Computed values

HCl3 (space group P-1) by r2SCAN -> r2SCAN gap without the coupling 2.82 eV
CoGe4 (space group Ccce) by PBEsol -> formation energy -0.09 eV per atom
C17H15BrO (space group C2) by r2SCAN+rVV10 -> mean Bader basin volume (C) 10.2 Å³, mean Bader basin volume (H) 6.6 Å³, mean Bader basin volume (O) 17.8 Å³, mean Bader basin volume (Br) 35.6 Å³
InAl (space group Pmmn) by PBEsol -> energy relative to the Pmma order -12.08 meV/atom
Re(0001) on S-ended Ti2SC(0001) (211 MAX structure) by r2SCAN+rVV10 -> work of separation 2.67 J/m², work of adhesion (at most twice the metal's surface energy) 2.67 J/m², contact angle 99.7 degrees, spacing 1.75 Å
CuNi5 (space group P-6m2) by HISS -> net magnetic moment 0.71 μB per atom
spinel Y2MgS4 (space group Fd-3m) by r2SCAN+rVV10 -> density 3.20 g/cm³, energy above competing phases 26 meV/atom, cohesive energy 5.45 eV/atom [lab value: Y2MgS4 (α, Yb3S4 type, Pnma): density 3.62 g/cm³ (low-temperature modification, direct density measurement)]
C8H10KNO6S (space group P-1) by r2SCAN+rVV10 shifted to the HSE06 gap -> onset of direct absorption at 1 per μm 4.72 eV, computed onset above band gap 0.07 eV, onset of direct absorption at 10 per μm 4.74 eV, direct absorption at 589 nm 0.00 per μm, efficiency of an ideal solar cell 0.5 μm thick by direct absorption 0.0 %
MnBa2TeO6 (space group P4/mmm), ordered P4/mmm structure with 67% unlike-atom pairs by r2SCAN -> density of states within about 0.4 eV of the Fermi level 0.117 states/eV per atom, spin polarisation near the Fermi level -4.19 %, largest spin moment on one atom 3.963 μB, energy relative to the Fm-3m order 78.21 meV/atom [lab value: MnBa2TeO6 (Fm-3m): ordered moment 4.34 μB (for Mn, 2.1 K, neutron powder diffraction)]
In8MgLi2 (space group P4/mmm), (1 0 1)-oriented surface by r2SCAN -> surface energy 0.53 J/m²
BaLiSb (space group P63/mmc), CB electrons by HSE06 + spin-orbit coupling -> Seebeck coefficient at 300 K (doping 1e+18 per cm³) -500 μV/K, Seebeck coefficient at 300 K (doping 1e+19 per cm³) -305 μV/K, Seebeck coefficient at 300 K (doping 1e+20 per cm³) -130 μV/K, Seebeck coefficient at 300 K (doping 1e+21 per cm³) -42 μV/K
Ba3As2P4O16 (space group C2/c), O vacancy, on the 8f position with (x, y, z) = (0.18, 0.16, 0.46) by r2SCAN with HSE06 band edges (remark: further charges may be stable) -> zero phonon line (electron capture at charge +2) 3.42 eV, classical barrier to nonradiative capture (electron capture at charge +2) 0.09 eV
Ba2CdB2O6 (space group C2/m) by r2SCAN -> highest phonon frequency 1334 cm-1, highest longitudinal phonon frequency at gamma 1333 cm-1, mean phonon frequency 429 cm-1, Debye temperature of the mean phonon frequency 824 K, widest phonon gap 226 cm-1, zero point energy 79.9 meV/atom
Al3V12Sb (space group Pmmm) by r2SCAN -> volume 14.1 Å³ per atom
SmKP4O12 (space group C2/c), temperature: 300 K by r2SCAN -> lattice thermal conductivity 1.1 W/(m K), isotopically pure lattice thermal conductivity 1.1 W/(m K), lattice thermal conductivity in 100 nm grains 1.1 W/(m K), lattice thermal diffusivity 0.57 mm²/s, isochoric heat capacity 2.00 MJ/(m³ K), heat capacity weighted anharmonic linewidth percent of frequency 4.4
MnH2Se2O8 (space group P21/c) by HSE06 -> computed band gap 3.91 eV
Li3Tl3MgCl8 (space group R-3m) by r2SCAN+rVV10 -> electron density of states mass 0.44 m_e, effective density of conduction states at 300 K 7.2e+18 per cm³, distance to the next conduction band 1.06 eV, hole mass 0.85 m_e, hole density of states mass 1.4 m_e, effective density of valence states at 300 K 4.3e+19 per cm³
Al3Pt2La (space group C2/m), (2 0 -1)-oriented surface by r2SCAN -> work function 3.57 eV
SnHf3C (space group Cmcm) by r2SCAN -> resistivity times mean free path along worst axis 34.3 ×10⁻¹⁶ Ω m²
single-layer InSe on a NbSe2 electrode by r2SCAN+rVV10 with HSE06 band edges (remark: this method failed a lab check: a barrier's change between two contacts, against spectra) -> electron barrier 1.53 eV, hole barrier 0.883 eV
Au4Rh2La3 (space group C2/m) by r2SCAN -> reflectance (450 nm) 44 %, reflectance (550 nm) 52 %, reflectance (633 nm) 53 %, reflectance (650 nm) 53 %
C4H12I4N2 (space group P-1), under 3 GPa pressure by HSE06+D3 (remark: doubtful) -> mean electron effective mass 1.17 electron masses
BeCsBr3 (space group Cmc21) by evGW0@PBEsol -> computed band gap 7.11 eV
MoCrC (space group P21/c) by r2SCAN -> largest atomic moment 1.87 μB, magnetisation 0.00 T, size of the spin polarisation at Fermi level 0.00 %, lead of parallel spins over the best other order -89 meV per magnetic atom